{"formula": "As₂Cd₄I₃", "sg": "Pa-3", "observed": "a = 12.993 Å (single crystal, X-ray diffraction)", "xc": "LDA", "unit cell dimension a [angstrom]": 12.778}
{"formula": "B19 PtV", "sg": "Pmma", "observed": "a = 4.42 Å (on the paper's own axes)", "xc": "r2SCAN", "unit cell dimension a [angstrom]": 4.382, "b lattice parameter [angstrom]": 2.683, "c-axis lattice parameter [angstrom]": 4.781, "ρ_calc [g/cm3]": 14.54, "mean distance to the closest neighbouring atom [angstrom]": 2.666, "shortest Pt–neighbor distance in the first coordination shell [angstrom]": 2.666}